formula	space group	functional	constant-volume heat capacity at 50 K [J/(mol K)]	constant-volume heat capacity at 100 K [J/(mol K)]	constant-volume heat capacity at 200 K [J/(mol K)]	constant-volume heat capacity at 298 K [J/(mol K)]	constant-volume heat capacity at 600 K [J/(mol K)]	constant-volume heat capacity at 1000 K [J/(mol K)]	experiment
TaMnO4	No. 12	r2SCAN+U	15.6	45.0	89.4	112.2	137.4	145.2	-
hausmannite (manganomanganic oxide) (Mn3O4)	-	r2SCAN+U	15.4	50.4	105.7	134.4	162.4	170.1	heat capacity = 33.29 cal/(mol K) (I, 298 K)
Ho2O2CN2	No. 164	DFT (r2SCAN)	21.7	57.4	102.9	126.0	153.3	164.5	-
Mn2SiP4O14	No. 15	r2SCAN+U	52	139	256	330	443	489	-
zincblende cadmium monoxide (CdO)	-	DFT (r2SCAN)	14.2	23.4	36.4	42.4	47.8	49.2	CdO (Fm-3m): heat capacity = 43.4 J/(mol K) (298.15 K, evaluated compilation)
PdCa3	No. 62	DFT (r2SCAN)	44.0	77.2	93.2	96.8	98.8	99.6	-
Ba3InRhO6	R-3c	DFT (r2SCAN)	53	119	197	232	262	270	-
NiBaN3	No. 12	DFT (r2SCAN)	31.0	55.5	82.5	96.5	112.0	118.5	-
Gd2BaSe4	No. 62	r2SCAN+rVV10	78.4	136.5	163.8	169.4	173.6	174.3	-
Ti3Sn	Cmcm	DFT (r2SCAN)	21.2	58.8	86.0	93.2	98.0	99.2	-
Ga3Ti2Zr3	No. 193	DFT (r2SCAN)	48.0	124.0	174.4	188.0	196.8	198.4	-
YbMgNiH4	P213	DFT (r2SCAN)	27.3	49.0	76.3	97.3	137.2	157.5	-
RhF4	Fdd2	DFT (r2SCAN)	18.5	47.0	82.0	99.5	117.0	122.0	-
IrCoLaO6	No. 149	r2SCAN+U	29.7	67.5	130.5	168.3	207.0	217.8	-
WN	Pm-3m	DFT (r2SCAN)	8.0	18.6	30.2	37.4	45.8	48.4	-
Cs2NiFe(CN)6	Fm-3m	DFT (r2SCAN)	80	142	235	283	338	366	-